Simulation summary

According to r2SCAN, Ta2MoN3 (space group P-6m2) has a volume of 10.6 Å³/atom.

According to r²SCAN+rVV10, Rb2PoBr6 (space group P42/m) has a volume of 41.0 Å³/atom.

Measurements on unstrained HfNiSn (F-43m) find a volume of 18.76 Å³/atom (diffraction). According to PET-OMAD-S (machine-learned potential), half-Heusler HfNiSn (biaxially strained by +3.6% in the (001) plane) has a volume of 19.4 Å³/atom.

At the PBEsol level, CoIr (space group P4/mmm) shows a volume of 12.2 Å³/atom.

According to r²SCAN+rVV10, NiTa3Te4 (space group C2/m) has a volume of 24.7 Å³/atom.

According to PBE, HoOsB2 (space group Pnma) has a volume of 12.4 Å³/atom.

Experiment gives KH (Fm-3m) a volume of 23.15 Å³/atom (diffraction). According to r²SCAN+D3(BJ), rock-salt KH has a volume of 22.0 Å³/atom.

According to r2SCAN, Sc2GaC MAX phase has a volume of 17.2 Å³/atom.

At the CHGNet 0.3.0 (machine-learned potential) level, Ti2AlN (space group P6_3/mmc) (biaxially strained by -0.5% in the (0001) plane) shows a volume of 13.2 Å³/atom.

According to PBE+D3(BJ), Cd2HgZnS4 (space group P3m1) has a volume of 24.1 Å³/atom.

As measured, unstrained AgInO2 (R-3m) has a volume of 14.63 Å³/atom (diffraction). According to PET-MAD-S 1.6 (machine-learned potential), 3R-AgInO2 (biaxially strained by +1.2% in the (0001) plane) has a volume of 15.0 Å³/atom.

According to PBEsol, In4AlPSb4 (space group P4mm) (at a pressure of 4 GPa) has a volume of 22.9 Å³/atom.

At the r²SCAN+rVV10 level, Ba2Bi (space group I4/mmm) shows a volume of 44.3 Å³/atom.

According to r2SCAN, YTl2O (space group P4/nmm) has a volume of 22.2 Å³/atom.

According to LDA, Na3SbAs2Cl2 (space group Fmm2) (at a pressure of 4.5 GPa) has a volume of 20.1 Å³/atom.

Experiment gives AgInS2 (R-3m) a volume of 19.76 Å³/atom (diffraction). At the PBE level, AgInS2 (space group R-3m) shows a volume of 20.4 Å³/atom.